| Compound | Symmetry | Case | lab value | Theory | Remark | Result |
|---|---|---|---|---|---|---|
| BaSn<sub>3</sub>S<sub>4</sub> | R-3m, No. 166 | - | - | AFQMC on cohesion (with the RPA's size correction) | - | cohesive energy by AFQMC 3.99 eV per atom; share of the cohesive energy that comes from correlation 51 % |
| BaPt<sub>2</sub>Cu<sub>2</sub>Au | Cccm, No. 66 | - | - | SOGGA11 | - | calculated band gap 0.00 eV |
| Bi<sub>2</sub>Sn<sub>3</sub>Te<sub>6</sub> | R-3m, No. 166 | - | - | r²SCAN+rVV10 and r²SCAN | - | strongest infrared line 38 cm-1; strongest infrared line's intensity 7623 km/mol; total infrared intensity 9446 km/mol; highest polar longitudinal frequency 141 cm-1 |
| NaNb<sub>2</sub>O<sub>4</sub> | Pbcm, No. 57 | (010) surface | - | BEEF-vdW, on RPBE's structures | - | adsorption energy of CO by BEEF-vdW -0.43 eV |
| Sc<sub>2</sub>Co | I4/mcm, No. 140 | - | formation enthalpy = -80.2 kJ/mol (by direct synthesis calorimetry) | DFT-r2SCAN | - | formation energy -0.13 eV per atom |
| CeZrMoO<sub>6</sub> | P4<sub>2</sub>nm, No. 102 | - | - | r²SCAN+U | - | Curie temperature 33 K; mean field temperature 41 K; Curie Weiss temperature 41 K; magnon bandwidth 17 meV; spin wave stiffness 63 meV Å²; exchange stiffness 0.42 pJ/m |
| olivine Mn<sub>2</sub>GeS<sub>4</sub> | - | temperature: 300 K | - | DFT-r2SCAN | - | median free path (heat carriers) 36 nm; median speed (heat carriers) 2.7 km/s; median lifetime (heat carriers) 11 ps |
| CaSn2Br6 | C2/m | sheet, 3 layers | - | rVV10 | - | cleavage energy 0.24 J/m² |
| SrPt<sub>2</sub>Sb<sub>2</sub> | C2/m, No. 12 | - | - | DFT-r2SCAN | - | field gradient Vzz (Sr) -4.79 ×10²¹ V/m²; field gradient's asymmetry (Sr) 0.36; quadrupole coupling size (Sr) 35.3 MHz; highest NQR line (Sr) 5.82 MHz; field gradient Vzz (Sb) 18.9 ×10²¹ V/m²; field gradient's asymmetry (Sb) 0.21 |
| Sc<sub>2</sub>InAlN<sub>4</sub> | C2/m, No. 12 | uniaxial [100] strain of -1.6% | - | PET-MAD-S 1.6 (machine-learned potential) | - | lowest optical phonon at the zone centre (negative if imaginary) 175.8 cm⁻¹ |
| AgCd<sub>2</sub>GaSe<sub>4</sub> | I-42m, No. 121 | - | - | DFT-r2SCAN | - | powder d 28.9 pm/V; largest d with pump and harmonic polarised alike 39.5 pm/V; Miller ratio 0.130 pm/V |
| B<sub>2</sub>PAs | P-4m2, No. 115 | P = 12 GPa | - | DFT-HSE06 | - | calculated band gap 1.72 eV |
| NiCu<sub>5</sub>Au<sub>4</sub> | P4/mmm, No. 123 | - | - | DFT-r2SCAN | - | states at the Fermi level per eV per atom of its element (Ni 3d) 0.73; states at the Fermi level per eV per atom of its element (Cu 3d) 0.11; states at the Fermi level per eV per atom of its element (Au 5d) 0.086 |
| Cu<sub>6</sub>AuO<sub>8</sub> | Immm, No. 71 | - | - | DFT-r2SCAN | - | largest atomic moment 0.57 μB; magnetisation 0.08 T; size of the spin polarisation at Fermi level 47 %; lead of parallel spins over the best other order -39 meV per magnetic atom |
| BaYCuTe<sub>2</sub>Se | Cmcm, No. 63 | point defect H<sub>i</sub> | - | r²SCAN+rVV10 with HSE06 band edges | - | unpaired electrons (charge +1) 0.00; unpaired electrons (charge 0) 1; unpaired electrons (charge -1) 0.00 |
| SrAg<sub>6</sub>Si<sub>2</sub> | P4/mmm, No. 123 | - | - | DFT-r2SCAN | - | unscreened plasma energy of free electrons 5.34 eV; least unscreened plasma energy over polarisations 5.18 eV; plasmonic quality −ε1/ε2 at 633 nm 0.42; sunlight absorbed by an opaque piece 37 %; daylight through a 10 nm film 31 %; width of hyperbolic range 0.00 eV |
| U(PO<sub>4</sub>)Cl | Cmcm, No. 63 | - | - | r²SCAN+U | - | field gradient Vzz (P) 1.83 ×10²¹ V/m²; field gradient's asymmetry (P) 0.34; field gradient Vzz (Cl) 9.45 ×10²¹ V/m²; field gradient's asymmetry (Cl) 0.00; quadrupole coupling size (Cl) 18.7 MHz; highest NQR line (Cl) 9.33 MHz |
| Cs2ZnSiO4 | Cmc21 | - | - | DFT-r2SCAN | - | distance to the next valence band 0.01 eV |
| Rb<sub>2</sub>Li<sub>2</sub>PuTe<sub>4</sub> | C2/m, No. 12 | - | - | r²SCAN+rVV10 | - | distance to the next valence band of its spin 0.02 eV |
| Bi2MgMnO6 | R3 | - | - | r²SCAN+U and HSE06 | signs depend on the cell's orientation | piezoelectric stress coefficient (e11) 0.71 C/m²; piezoelectric stress coefficient (e14) 0.75 C/m²; piezoelectric stress coefficient (e15) 2.85 C/m²; piezoelectric stress coefficient (e22) 1.34 C/m²; piezoelectric stress coefficient (e31) 1.94 C/m²; piezoelectric stress coefficient (e33) 3.11 C/m² |
| Ca<sub>2</sub>SnO<sub>4</sub> | Pbam, No. 55 | point defect Sn<sub>i</sub> | - | DD-RSH-CAM | further charges may be stable | zero phonon line (hole capture at charge +3) 3.63 eV; relaxation energy (hole capture at charge +3) 1.95 eV; mean phonon energy (hole capture at charge +3) 53 meV; lower bound on the Huang Rhys factor (hole capture at charge +3) 36.9; classical barrier to nonradiative capture (hole capture at charge +3) 0.36 eV; emission peak if radiative (hole capture at charge +3) 1.68 eV |
| Ir2Ga | P2/m | - | - | DFT-r2SCAN | - | bulk modulus 285 GPa |
| EuBe<sub>13</sub> | Fm-3c, No. 226 | - | - | DFT-PBEsol | - | current weighted mean free path at 300 K 17 nm; currents spin polarisation towards the majority -2 % |
| LaSiP<sub>3</sub> | P2<sub>1</sub>/c, No. 14 | - | - | DFT-r2SCAN | - | hole mass (at 40° from c) 0.31 m_e; hole mass (at 40° from the normal to the bc plane) 1.9 m_e; hole mass (along b) 7.8 m_e |
| C<sub>11</sub>H<sub>17</sub>NO | C2, No. 5 | - | - | r²SCAN+rVV10 | - | quadrupole coupling size (N) 5.15 MHz; highest NQR line (N) 3.89 MHz |
| Cs<sub>2</sub>Cu<sub>2</sub>PaS<sub>4</sub> | C2/m, No. 12 | - | - | r²SCAN+rVV10 | - | nearest neighbours (Cu–S) 2.32 Å; nearest neighbours (Pa–S) 2.71 Å; nearest neighbours (Cs–S) 3.42 Å |
| Na<sub>3</sub>La<sub>2</sub>NpSe<sub>6</sub> | C2/m, No. 12 | - | - | r²SCAN+rVV10 | - | electrons per atom (filled shells, La 5d) 1.8; electrons per atom (filled shells, La 4f) 0.2; band centre from the valence band top (filled shells, La 4f) -1.78 eV; electrons per atom (filled shells, Np 6d) 1.9; electrons per atom (filled shells, Np 5f) 4.2; band centre from the valence band top (filled shells, Np 5f) -0.28 eV |
| Fr<sub>3</sub>Te<sub>2</sub>Se<sub>2</sub> | P-1, No. 2 | - | - | r²SCAN+rVV10 | - | nearest neighbours (Se–Se) 2.36 Å; nearest neighbours (Te–Te) 2.87 Å; nearest neighbours (Fr–Se) 3.55 Å |
| Mg3MoN4 | Pmn21 | at 300 K | - | DFT-r2SCAN | - | frequency below which heat is carried in 100 nm grains (50%) 131 cm-1; frequency below which heat is carried in 100 nm grains (90%) 278 cm-1 |
| Pd3Be on amorphous HfO2 | - | - | - | r²SCAN with HSE06 band edges | a learned potential made the glass; doubtful | hole barrier 3.199 eV |
| Ba3Sr3As2P4 | P-62m | - | - | r²SCAN+rVV10 | - | nearest neighbours (P–P) 2.28 Å; nearest neighbours (As–As) 2.51 Å; nearest neighbours (Sr–P) 3.07 Å; nearest neighbours (Ba–As) 3.30 Å |
| Mg3Au2Ga2 | Cmmm | - | - | DFT-r2SCAN | - | interband ε2 (0.5 eV) 112; interband ε2 (0.75 eV) 71; interband ε2 (1 eV) 35; interband ε2 (1.25 eV) 24; interband ε2 (1.5 eV) 17; interband ε2 (2 eV) 14 |